Formation energy: theory against experiment

Cr3C2 (Pnma). Calculations give -0.221 eV/atom with vdW-DF-cx, 0.299 eV/atom with PBE0, -0.115 eV/atom with PBE, -0.21 eV/atom with PBEsol and -0.23 eV/atom with LDA. In the lab it is -85.35 kJ/mol, or -0.1769 eV/atom (formation enthalpy).

B2S3 (P21/c). Calculations give -0.479 eV/atom with r2SCAN+rVV10. In the lab it is -60.3 kcal/mol, or -0.523 eV/atom (formation enthalpy, 298.15 K, crystalline).

C54 TiSi2. Calculations give -0.669 eV/atom with PBEsol, -0.568 eV/atom with HSE06, -0.552 eV/atom with PET-OMat-S (machine-learned potential), -0.526 eV/atom with PET-MAD-S 1.6 (machine-learned potential) and -0.658 eV/atom with LDA. Experiment gives -42.9 kcal/mol, or -0.62 eV/atom (formation enthalpy, 298 K), -171 kJ/mol, or -0.591 eV/atom (formation enthalpy, solute-solvent drop calorimetry), -170.9 kJ/mol, or -0.5904 eV/atom (formation enthalpy, powder, high-temperature calorimetry) and -160 kJ/mol, or -0.554 eV/atom (formation enthalpy, mass spectrometry).

C3H7O2N (P-1). Calculations give -0.502 eV/atom with r2SCAN+rVV10, -0.519 eV/atom with rVV10 and -0.52 eV/atom with r2SCAN+D3(BJ). Measurements give -517.1 kJ/mol, or -0.4123 eV/atom (formation enthalpy).